First-principles data

DFT-HSE06 predicts that CuBr₃ (space group No. 152) has a calculated band gap of 0.4 eV.
DFT-HSE06 gives Li3Sc(BO3)2 (space group P-3) a calculated band gap of 7.0 eV.
DFT-r2SCAN gives Li4PdCdGe2 (space group R3m) a calculated band gap of 0.0 eV.
PW91 predicts that Co₄HfZrSi₄ (space group No. 12) has a calculated band gap of 0.0 eV.
DFT-HSE06 gives HgScCl4 (space group P-1) a calculated band gap of 3.7 eV.
DFT-HSE06 gives Lu2CdS4 (space group Fd-3m) a calculated band gap of 2.1 eV. In experiments on Lu2CdS4 (Fd-3m), the band gap is 2.5 eV (powder, 300 K, optical).
DFT-PBE gives Ta₂NbVO₁₀ (space group No. 6) a calculated band gap of 1.5 eV.
AM05 gives rock-salt TiC (space group Fm-3m) a calculated band gap of 0.0 eV.